First-principles data

compound  space group  system  method  result  experimental value
rhombohedral PSF3 (thiophosphoryl fluoride)  R3m  -  r2SCAN+D4  heat of formation -2.09 eV atom⁻¹  -
orthorhombic Li4HgP2  Pmn21  -  the Wannier-Mott model (on r2SCAN's masses and permittivity)  exciton binding energy in the hydrogenic Wannier model 0.012 eV; Wannier-Mott exciton radius 57.0 Å  -
cubic Ti2FeNi  Fm-3m  -  PBE  heat of formation -0.37 eV atom⁻¹  Ti2FeNi (alloy, Pm-3m): formation enthalpy = -136.8 kJ/mol, or -0.3545 eV/atom (300 K, solution calorimetry in liquid Al)
RbAl(SeO4)2  P-3m1  -  r2SCAN  density 3.46 g cm⁻³; decomposition energy (negative if stable) 62 meV atom⁻¹; cohesive energy of the solid 4.12 eV atom⁻¹  -
rhombohedral Fe6RuBe2  R-3  -  r2SCAN  magnetization M 1.68 μ_B/atom  -
rock-salt PbSe  Fm-3m  -  PBE  computed VBM–CBM gap 0.32 eV  band gap = 0.26 eV (halite, 298 K)
rhombohedral Ti2CN  R3m  -  PBE  computed VBM–CBM gap 0.00 eV  -
trigonal Gd2SnS2I4  P-3m1  -  r2SCAN+rVV10  largest local moment 6.97 μB; saturation magnetic polarisation J_s 0.00 T; energy advantage of parallel spin alignment over the best alternative arrangement -1 meV per magnetic atom  -
RbMnF4  P4/mbm  -  r2SCAN+U  density 3.68 g cm⁻³  -
tetragonal Fe2PdNi  P4/mmm  -  LAK  electronic density of states near the Fermi level (within about 0.4 eV) 0.544 states/eV per atom; spin polarization near the Fermi level -56.63 %; maximum local spin moment 3.088 μB  -
CoCr5S8  I-4m2  -  r2SCAN  magnetization M 0.93 μ_B/atom  -
t-sodium thiophosphate  -  ion: Na, by: vacancy, directions: 3  r2SCAN (on a learned potential's structures, which DFT didn't relax again where its forces were small, with any size correction from that potential's own relaxations)  3D Na vacancy migration barrier 0.14 eV  -